Computed values

* CsMg2Cd2As3 [Pmmm]: PBEsol calculated minimum direct band gap 0.597 eV
* MgHgSn2As4 [I-4]: r²SCANh calculated minimum direct band gap 0.512 eV
* AlB5P5As [Pm]: HSE06 calculated minimum direct band gap 0.730 eV
* tungstenite (tungsten disulfide) [P63/mmc], [11-20] axis strained uniaxially by +1%: HSE06+D3(BJ) calculated minimum direct band gap 2.204 eV; vs experiment: unstrained WS2 (P63/mmc): smallest direct gap = 1.97 eV (spectroscopic ellipsometry)
* tetragonal silicon tetrabromide (SiBr4) [I-42m], under 4 GPa pressure: GW (G0W0@PBEsol) calculated minimum direct band gap 6.293 eV
* rhombohedral C2 Ca1 Mg1 N4 [R-3m]: mBEEF calculated minimum direct band gap 4.660 eV
* tetragonal As5 Ga6 P1 [P-4m2]: HSE06 calculated minimum direct band gap 1.597 eV
* Hf4ZrTiN4O6 [Cm], at 6 GPa: M06-2X calculated minimum direct band gap 6.751 eV, median optical excitation energy 12.06 eV
* hexagonal As2 Au1 Ba2 Cu1(11-20) surface [P-6m2], slab thickness = 6.6 Å: HSE06 calculated minimum direct band gap 0.595 eV
* Sr2SH2 [I4/mmm]: r2SCAN calculated minimum direct band gap 3.121 eV
* Cu2GaAlS4 [I-4], +3% uniaxial strain along [110], other dimensions held: GLLB-SC calculated minimum direct band gap 2.732 eV
* cubic Au1 Ba2 Bi1 [Fm-3m]: GW (G0W0@r²SCAN) calculated minimum direct band gap 1.337 eV
* monoclinic Hf1 S6 Sn2 [C2/m]: r²SCAN+D3(BJ) calculated minimum direct band gap 1.480 eV
* SrCa2Te3 [Immm], (001) surface, 13.6 Å film: r2SCAN calculated minimum direct band gap 1.787 eV
* cubic Cl6 Cs2 Si1 [Fm-3m]: evGW@r²SCAN calculated minimum direct band gap 7.278 eV
* Ca4AsSe2Cl [I4/mmm]: B1WC calculated minimum direct band gap 2.271 eV